Computed values

r2SCAN predicts that La5AuSn3 in P63/mcm has an energy above the convex hull of 38 meV/atom, a cohesive energy of the solid of 4.54 eV per atom, a DOS at the Fermi level of 0.62 per eV per atom, a γ_bare of 13.23 mJ/(mol K²), a crystal density of 7.21 g/cm³ and a formation energy with SOC of -0.886 eV per atom.

r2SCAN predicts that rubidium tetraperoxotantalate (Rb3Ta(O2)4) in I-42m has an isochoric heat capacity C_V at T = 50 K of 83 J/(mol K), an isochoric heat capacity C_V at T = 100 K of 140 J/(mol K), an isochoric heat capacity C_V at T = 200 K of 205 J/(mol K), an isochoric heat capacity C_V at T = 298 K of 239 J/(mol K), an isochoric heat capacity C_V at T = 600 K of 278 J/(mol K) and an isochoric heat capacity C_V at T = 1000 K of 292 J/(mol K).

r2SCAN+rVV10 predicts that LaCuSb2 in P4/nmm has an energy above the convex hull of 0.0 meV/atom, a cohesive energy of the solid of 4.33 eV per atom, a DOS at the Fermi level of 0.36 per eV per atom, a γ_bare of 3.40 mJ/(mol K²), a crystal density of 7.49 g/cm³ and a formation energy with SOC of -0.846 eV per atom. Experimentally, it has a Sommerfeld coefficient of 4.64 mJ/(mol K²) (by relaxation calorimetry, on a single crystal).

r2SCAN gives PtPd in P-6m2 a 298.15 K entropy of 82.94 J/(mol K).

r2SCAN gives Ba2Ca3Al5Sn in P-6m2 an energy above the convex hull of 25 meV/atom, a cohesive energy of the solid of 3.31 eV per atom, a DOS at the Fermi level of 0.26 per eV per atom, a γ_bare of 6.8 mJ/(mol K²), a crystal density of 3.49 g/cm³ and a formation energy with SOC of -0.447 eV per atom.

r2SCAN gives NiIr2Zn4 in I4/mmm an energy above the convex hull of 27 meV/atom, a cohesive energy of the solid of 3.79 eV per atom, a DOS at the Fermi level of 0.17 per eV per atom, a γ_bare of 2.80 mJ/(mol K²), a crystal density of 11.65 g/cm³ and a formation energy with SOC of -0.232 eV per atom.

r2SCAN+rVV10 predicts that amorphous BN:H (69 at.% B, 10 at.% N and 21 at.% H, density 1.824 g/cm³) (remark: a learned potential made the glass; the alloy has partly unmixed) has a vibrational entropy (300 K) of 0.802 k_B per atom and a zero-point energy of 157 meV/atom.

r2SCAN gives Zr2Ti2Zn in C2/c an energy above the convex hull of 54 meV/atom, a cohesive energy of the solid of 4.52 eV per atom, a DOS at the Fermi level of 0.93 per eV per atom, a γ_bare of 10.95 mJ/(mol K²) and a crystal density of 6.04 g/cm³.

r2SCAN predicts that ordered TiGe0.5Si1.5 in C2221 has an energy above the convex hull of 65 meV/atom, a cohesive energy of the solid of 5.02 eV per atom, a DOS at the Fermi level of 0.36 per eV per atom, a γ_bare of 2.52 mJ/(mol K²) and a crystal density of 4.84 g/cm³.

r2SCAN+rVV10 gives Ba6BiSe4 in Cmcm an energy above the convex hull of 32 meV/atom, a cohesive energy of the solid of 4.42 eV per atom, a DOS at the Fermi level of 0.12 per eV per atom, a γ_bare of 3.0 mJ/(mol K²), a crystal density of 5.17 g/cm³ and a formation energy with SOC of -1.987 eV per atom.

r2SCAN predicts that PuPtHg in Cmcm has an energy above the convex hull of 0.0 meV/atom, a cohesive energy of the solid of 3.92 eV per atom, a DOS at the Fermi level of 0.64 per eV per atom, a γ_bare of 4.53 mJ/(mol K²), a crystal density of 15.35 g/cm³ and a formation energy with SOC of -0.778 eV per atom.

r2SCAN gives 4H-barium ruthenate (BaRuO3) in P63/mmc an isochoric heat capacity C_V at T = 50 K of 22.0 J/(mol K), an isochoric heat capacity C_V at T = 100 K of 50.0 J/(mol K), an isochoric heat capacity C_V at T = 200 K of 85.5 J/(mol K), an isochoric heat capacity C_V at T = 298 K of 102.5 J/(mol K), an isochoric heat capacity C_V at T = 600 K of 118.0 J/(mol K) and an isochoric heat capacity C_V at T = 1000 K of 122.5 J/(mol K).